Computed values

DFT-PBEsol run on In2CuNi5 (R-3m) finished: mean atomic volume = 12.6 Å3/atom
DFT-HSE06 run on Nb4InS8 (P63/mmc) finished: computed E_g (with SOC) = 0.00 eV
DFT-r2SCAN run on V2ReSi (Ama2) finished: principal EFG component V_zz at the Re site = 13.8 ×10²¹ V/m², EFG asymmetry (Re) = 0.24, Re quadrupolar coupling constant C_Q (absolute value) = 647 MHz, highest nuclear quadrupole resonance frequency of rhenium = 192 MHz, principal EFG component V_zz at the Si site = 0.65 ×10²¹ V/m², EFG asymmetry (Si) = 0.80
r2SCAN+rVV10 run on Im-3m Fe(100) on I-42m Cu2HgGeS4(001) finished: closest atomic contact across the interface = 2.31 Å, interface dipole potential step ΔV = -0.99 eV
DFT-r2SCAN run on amorphous Mg70Zn27Au3 (remark: a learned potential made the glass) finished: c_v (harmonic, 100 K) = 0.391 J g⁻¹ K⁻¹, c_v (harmonic, 150 K) = 0.491 J g⁻¹ K⁻¹, c_v (harmonic, 200 K) = 0.539 J g⁻¹ K⁻¹, c_v (harmonic, 250 K) = 0.565 J g⁻¹ K⁻¹, c_v (harmonic, 300 K) = 0.579 J g⁻¹ K⁻¹, c_v (harmonic, 400 K) = 0.595 J g⁻¹ K⁻¹
r2SCAN+rVV10 with HSE06 band edges run on MgZnTe2 (P-4m2), interstitial Mg, in the growth that favours it most finished: formation energy with the Fermi level at midgap = 1.69 eV
DFT-r2SCAN run on AlF3 (P4/nmm) finished: ΔE_f = -3.85 eV atom⁻¹ [experimental value: AlF3 (R-3c): formation enthalpy = -1504 kJ/mol (298 K)]
r2SCAN+D4 run on Cu3Au-type PbPd3 finished: mean atomic volume = 16.7 Å3/atom [experimental value: volume = 16.16 Å³/atom (diffraction)]